Calculated properties

Calculations on C7H4BrNO (space group P21) (at 1 GPa) with G0W0+BSE yield a binding energy of the first direct exciton of 1.002 eV, an optical gap (lowest bright exciton) of 4.016 eV and a refractive index at 589 nm including excitonic effects of 1.875. With BEEF-vdW, Reuss's bound, as under hydrostatic pressure, we obtain for Ca2N (space group R-3m) an incompressibility of 32 GPa. Measurements on it find a bulk modulus of 45 GPa (synchrotron powder XRD in a diamond-anvil cell at room temperature). Calculations on Tl2OsCl6 (space group I4/mmm) with r2SCAN+rVV10 yield a Néel temperature of 51 K, a T_MFA of 71 K, a θ_CW of -108 K, a bandwidth of the spin-wave dispersion of 23 meV, a fastest spin-wave speed of 16 km s⁻¹ and a minimum spin-wave velocity of 9.4 km s⁻¹. With r2SCAN+rVV10, we obtain for Be2AsBr (space group I-42d) an enthalpy of formation of -0.43 eV per atom. With r2SCAN, we obtain for CaAg2GeF8 (space group P2/m) an elastic stiffness C44 of 9.2 GPa, an elastic stiffness C55 of 14.8 GPa, an elastic stiffness C66 of 14.6 GPa, an elastic stiffness C15 of -7.0 GPa, an elastic stiffness C25 of -0.5 GPa and an elastic stiffness C35 of -3.1 GPa. With r2SCAN, we obtain for Ta4Co5 (space group I4/mmm) a volume dependence of the magnetic moment, ∂ln m/∂ln V of 1.50 and a bulk modulus of elasticity of 217 GPa. Calculations on GdTe (space group Fm-3m) with r2SCAN+rVV10 yield an average net Bader charge per Gd atom of 1.50 e and an average net Bader charge per Te atom of -1.50 e. With r2SCAN, we obtain for ScNi2Cu4 (space group I4/mmm) a spectral reflectance R(λ) at 450 nm of 53 %, a spectral reflectance R(λ) at 550 nm of 56 %, a spectral reflectance R(λ) at 633 nm of 60 % and a spectral reflectance R(λ) at 650 nm of 59 %.